Formula  Symmetry  System  Functional  Remark  Result  measured
orthorhombic CdCu2Nd2  #65  -  DFT-r2SCAN  -  unscreened plasma energy of free electrons 3.92 eV; least unscreened plasma energy over polarisations 3.27 eV; lowest plasmon 12.15 eV; plasmonic quality −ε1/ε2 at 633 nm 0.54; sunlight absorbed by an opaque piece 38 %; daylight through a 10 nm film 37 %  -
LaAu2Ga2  I4/mmm  -  DFT-r2SCAN  -  elastic constant (C11) 147 GPa; elastic constant (C12) 53.9 GPa; elastic constant (C13) 87.2 GPa; elastic constant (C33) 139 GPa; elastic constant (C44) 37.9 GPa; elastic constant (C66) 23.0 GPa  -
triclinic CsF20H4K2NSi2  #1  -  DFT-r2SCAN  -  energy of formation -2.34 eV/atom  -
face-centered tetragonal In  -  -  LAK  from a calculation that gave no moduli  elastic constant C11 42.3 GPa; elastic constant C12 18.8 GPa; elastic constant C13 23.1 GPa; elastic constant C33 24.9 GPa; elastic constant C44 -1.5 GPa; elastic constant C66 7.6 GPa  C11 45.4 GPa (body-centered tetragonal, single crystal, 298 K, adiabatic), C12 39.5 GPa (single crystal, 293 K), C13 40.5 GPa (single crystal, 293 K), C33 44.4 GPa (single crystal, 293 K), C44 6.51 GPa (tetragonal, single crystal), C66 12 GPa (tetragonal, In type)
Ba2ZrTiO6  Fm-3m  Al on Zr's site, in the growth that favours it most  r2SCAN with HSE06 band edges  -  formation energy with Fermi level at valence band top (charge -1) 2.64 eV  -
triclinic HgO3V  #2  valence-band holes  r2SCAN+SOC  -  highest power factor over relaxation time (300 K) 10 ×10¹⁰ W/(m K² s); highest power factor over relaxation time (600 K) 18 ×10¹⁰ W/(m K² s); highest power factor over relaxation time (900 K) 24 ×10¹⁰ W/(m K² s)  -
tetragonal Al2CoMnPt2Ti2  #115  -  DFT-r2SCAN  -  field gradient Vzz (Ti) -0.67 ×10²¹ V/m²; field gradient's asymmetry (Ti) 0.82; quadrupole coupling size (Ti) 3.99 MHz; highest NQR line (Ti) 0.794 MHz; field gradient's asymmetry (Mn) 0.00  -
monoclinic LaNaO6Se2  #14  -  DFT-r2SCAN  -  energy above hull 0.0 meV/atom; cohesive energy 4.62 eV/atom; density 4.69 g/cm³  -
orthorhombic Ga2S4Sr  #66  single Ga ↔ Sr site swap, charge: 0  DFT-r2SCAN  ends as another defect, in which an exchanged atom lies far from the site that it was given  energy to exchange two nearby atoms 4.54 eV  -
orthorhombic Nb2O14S3  #33  Ta substitutional on Nb (Ta_Nb), site 4a at 0.06 0.12 0  r2SCAN with HSE06 band edges  -  emission width at 300 K (electron capture at charge +1) 0.88 eV  -
hexagonal AsMo  #187  -  DFT (LDA)  -  volume 15.6 Å³/atom  -
trigonal B2N3Ti4  #164  -  DFT-r2SCAN  -  density 5.13 g/cm³; energy above competing phases 36 meV/atom; cohesive energy 6.69 eV/atom; states at Fermi level 0.37 per eV per atom  -
triclinic CoFe8PdPt6  #2  -  DFT-r2SCAN  -  volume 13.6 Å³/atom  -
monoclinic O3SeSr  #14  -  DFT-r2SCAN  -  mean Bader charge (Sr) 1.68 e; mean Bader charge (Se) 2.02 e; mean Bader charge (O) -1.23 e  -
orthorhombic CCsNS  #62  -  HSE06+D3  -  bulk modulus 15 GPa  bulk modulus 13.2 GPa (adiabatic)
YCuSnS3  Ama2  -  DFT-r2SCAN  -  elastic constant (C11) 99.3 GPa; elastic constant (C12) 28.3 GPa; elastic constant (C13) 14.3 GPa; elastic constant (C22) 67.2 GPa; elastic constant (C23) 27.9 GPa; elastic constant (C33) 85.5 GPa  -
trigonal CaO6PdSe  #149  -  DFT-r2SCAN  -  powder d 12.7 pm/V; largest d with pump and harmonic polarised alike 18.4 pm/V; Miller ratio 0.209 pm/V  -
Zr5Sn3Ge  P63/mcm  -  DFT-r2SCAN  -  bulk modulus 117 GPa  -
orthorhombic BaCuGdTe3  #63  at 300 K  r2SCAN+rVV10  -  frequency below which heat is carried (50%) 35 cm-1; frequency below which heat is carried (90%) 92 cm-1  -
monoclinic Ba2Pb2Sn4Sr  #12  -  r2SCAN+rVV10  -  density 6.60 g/cm³; energy above competing phases 20 meV/atom; cohesive energy 3.59 eV/atom; states at Fermi level 0.04 per eV per atom  -
berndtite (S2Sn)  #164  -  r2SCAN+rVV10  -  bulk modulus 36 GPa  bulk modulus 29 GPa (berndtite, single crystal, linear P-V fit to 5 GPa, static compression)
β-B4O7Sn  -  -  DFT-r2SCAN  -  electron Frohlich coupling 2.98; electron polaron binding 182 meV; electron polaron mass 1.2 m_e; hole Frohlich coupling 4.66; hole polaron binding 293 meV; hole polaron mass 5.4 m_e  -
AuSbS2  R-3m  -  r2SCAN+rVV10  -  computed least direct gap with spin-orbit coupling 1.76 eV  -
triclinic C10H10Cl2HgN6O2  #2  at 4.5 GPa  r2SCAN+D3(BJ)  -  hole mass (harmonic mean over directions) 1.390 m_e  -